formula; symmetry; system; experimental value; theory; result
AlH3 (alane); #167; -; heat capacity 9.61 cal/(mol K) (hexagonal, 298.15 K, calorimetry); PET-OMAD-S (machine-learned potential); "lowest Γ-point phonon frequency excluding acoustic modes (imaginary reported as negative) 273.5 cm⁻¹; linear CTE α_avg (300 K) 7.380 ×10⁻⁶ K⁻¹; linear thermal expansivity normal to the c-axis at 300 K -18.80 ×10⁻⁶ K⁻¹; linear thermal expansion coefficient parallel to the c axis at 300 K 59.73 ×10⁻⁶ K⁻¹; Grüneisen constant γ at 300 K 0.334; Cp(300 K) 41.20 J/(mol K)"
BeSiO3; Aem2; -; -; PBEsol, quasi-harmonic to first order, at constant pressure; molar heat capacity Cp at 300 K using the PBEsol functional 73.0 J/(mol K)
MnAuSn; F-43m; element: Mn; -; a learned potential, harmonic, on a structure that the potential relaxed and DFT didn't; "MLIP ratio of the top to the bottom of the first phonon gap (1 if gapless) 1; zero-point vibrational energy (ZPVE) from a machine-learning interatomic potential 23.8 meV atom⁻¹; vibrational entropy at 298 K from a machine-learning potential 119.4 J/(mol K); manganese phonon band centre from a machine-learned interatomic potential 155 cm⁻¹; 1D u_rms (Mn, 298 K, ML potential) 0.098 Å"
CdB2O4 (cadmium metaborate); #40; -; -; PBEsol, harmonic, at constant volume; isochoric heat capacity at T = 298 K from harmonic lattice dynamics (DFT-PBEsol) 100.1 J/(mol K)
cristobalite-type boron phosphate (BPO4); -; -; linear thermal expansion coefficient 9 10⁻⁶/K (298 to 1273 K), linear thermal expansion coefficient 12.9 10⁻⁶/K (powder, in the basal plane, 298 to 1173 K, high-temperature X-ray diffraction), linear thermal expansion coefficient 2.1 10⁻⁶/K (powder, along c, 298 to 1173 K, high-temperature X-ray diffraction); PET-OMAD-S (machine-learned potential); "lowest Γ-point phonon frequency excluding acoustic modes (imaginary reported as negative) 223.1 cm⁻¹; linear CTE α_avg (300 K) 3.539 ×10⁻⁶ K⁻¹; linear thermal expansivity normal to the c-axis at 300 K 5.604 ×10⁻⁶ K⁻¹; linear thermal expansion coefficient parallel to the c axis at 300 K -0.589 ×10⁻⁶ K⁻¹; Grüneisen constant γ at 300 K 0.264; Cp(300 K) 80.16 J/(mol K)"
Ag3Al4In8Pt3; #123; -; -; PBEsol, quasi-harmonic to first order, at constant pressure, with the electrons' part, if any; molar heat capacity Cp at 300 K using the PBEsol functional 446 J/(mol K)
Cu4Ni5O9; #12; -; -; PET-OMat, harmonic, on a structure that the potential relaxed and DFT didn't; "MLIP ratio of the top to the bottom of the first phonon gap (1 if gapless) 1; zero-point vibrational energy (ZPVE) from a machine-learning interatomic potential 55.9 meV atom⁻¹; vibrational entropy at 298 K from a machine-learning potential 380 J/(mol K)"
elpasolite Cs2F6KV; -; -; -; PBEsol, quasi-harmonic to first order, at constant pressure; molar heat capacity Cp at 300 K using the PBEsol functional 241 J/(mol K)